{"formula": "Rb2Tl8S5", "sg": "C2/m", "xc": "r²SCAN+rVV10", "bulk modulus B0 [GPa]": 17}
{"formula": "cubic TiMo", "sg": "Fd-3m", "xc": "PBEsol with the coupling to phonons", "electronic specific heat coefficient γ [mJ/(mol K²)]": 14.94}
{"formula": "trigonal KMg2PS", "sg": "P3m1", "xc": "DFT-r2SCAN", "magnetization M [Bohr magnetons per atom]": 0.00}
{"formula": "LiIrGa2", "sg": "Fm-3m", "xc": "DFT (LDA)", "atomic volume [Å3/atom]": 13.3, "measured": "volume = 13.53 Å³/atom (diffraction)"}
{"formula": "orthorhombic SrCaTiSnO6", "sg": "Pmmm", "case": "2.5 GPa", "xc": "DFT-r2SCAN", "remark": "doubtful", "direction-averaged hole mass mh (harmonic mean) [m_e]": 1.131}
{"formula": "ZrCuBe", "sg": "P63/mmc", "xc": "DFT-r2SCAN", "maximum local magnetic moment [μ_B]": 0.20, "net magnetization [T]": 0.14, "magnitude of the spin polarisation P at the Fermi energy [%]": 10, "min(E_non-FM) − EFM [meV per magnetic atom]": 14}
{"formula": "cubic EuIn", "sg": "Pm-3m", "xc": "DFT-r2SCAN", "maximum local magnetic moment [μ_B]": 6.91, "net magnetization [T]": 0.00, "magnitude of the spin polarisation P at the Fermi energy [%]": 0.0, "min(E_non-FM) − EFM [meV per magnetic atom]": -16}
{"formula": "perovskite potassium metatantalate", "case": "(001) biaxial strain, ε = -2.4%", "xc": "DFT-PBE", "atomic volume [Å3/atom]": 12.6, "measured": "unstrained KTaO3 (Pm-3m): volume = 12.69 Å³/atom (298 K, diffraction)"}
{"formula": "rhombohedral CsRbO6Br2", "sg": "R3m", "xc": "PBEsol+D3(BJ)", "electron band mass [m_e]": 0.87}
{"formula": "orthorhombic mercury(II) chromate", "sg": "Pmn21", "xc": "G0W0 with spin-orbit coupling", "calculated energy gap [eV]": 3.58}
{"formula": "monoclinic NbVCl4F2", "sg": "C2/m", "xc": "r²SCAN+U", "atomic volume [Å3/atom]": 21.9}
{"formula": "monoclinic lithium sulfocyanate", "sg": "C2/m", "xc": "r²SCAN+rVV10", "calculated minimum direct band gap [eV]": 4.27}
{"formula": "rhombohedral Ca2MgAl3", "sg": "R-3m", "xc": "DFT-r2SCAN", "magnetization M [Bohr magnetons per atom]": 0.00}
{"formula": "LuZr2Pt2", "sg": "P42/mnm", "xc": "DFT-r2SCAN", "E_f [eV per atom]": -0.97}
{"formula": "orthorhombic Co3O5(OH)", "sg": "Pmn21", "xc": "DFT-r2SCAN", "crystal density [g/cm^3]": 5.86, "E_compound − E_competing phases [meV atom⁻¹]": 7, "energy of cohesion [eV per atom]": 4.51}
{"formula": "cubic LuPd3", "sg": "Pm-3m", "xc": "DFT-PBEsol", "remark": "without LO-TO splitting", "highest phonon wavenumber at q = 0 (without LO–TO splitting) [1/cm]": 183}
{"formula": "AlAs-based alloy (GaAs fraction: 40%, dopant: Be, doping level: 10^19/cm³, growth temp.: 600 °C, anion share: 0.5)", "xc": "VASP (PBEsol with hybrid band edges)", "log10 of the p-type carrier density in 1/cm³": 18.31, "decimal logarithm of the solubility in atoms per cubic centimetre": 18.56, "μ − μ_sat [eV]": 0.0678}
{"formula": "SrNiPbSn", "sg": "Cmcm", "xc": "DFT-r2SCAN", "E_f [eV per atom]": -0.45}
{"formula": "MnFeB", "sg": "Ima2", "xc": "DFT-r2SCAN", "crystal density [g/cm^3]": 7.14, "E_compound − E_competing phases [meV atom⁻¹]": 87, "energy of cohesion [eV per atom]": 4.92, "density of states at the Fermi level [per eV per atom]": 0.57}
{"formula": "cubic RbSrBi2O6", "sg": "Fm-3m", "case": "wavelength: 633, thickness: 10", "xc": "PBE, from the optical spectrum", "intraband plasma energy ħω_p [eV]": 3.70}
{"formula": "tetragonal BaPb2F6", "sg": "I4/mmm", "xc": "DFT-r2SCAN", "magnetization M [Bohr magnetons per atom]": 0.00}
{"formula": "tetragonal ZrTiNi2Sn2", "sg": "P-4m2", "xc": "DFT-PBE", "remark": "doubtful: it includes the strain energy of another functional's geometry", "E_mix (ref. TiNiSn and ZrNiSn, both F-43m) [meV atom⁻¹]": 14.80}
{"formula": "tetragonal Ca6Tl5F2", "sg": "I4/mmm", "xc": "r²SCAN+rVV10", "crystal density [g/cm^3]": 6.70, "E_compound − E_competing phases [meV atom⁻¹]": 21, "energy of cohesion [eV per atom]": 3.45, "density of states at the Fermi level [per eV per atom]": 0.42}
{"formula": "cubic TaOsIrZn", "sg": "F-43m", "xc": "DFT-PBE", "magnetization M [Bohr magnetons per atom]": 0.00}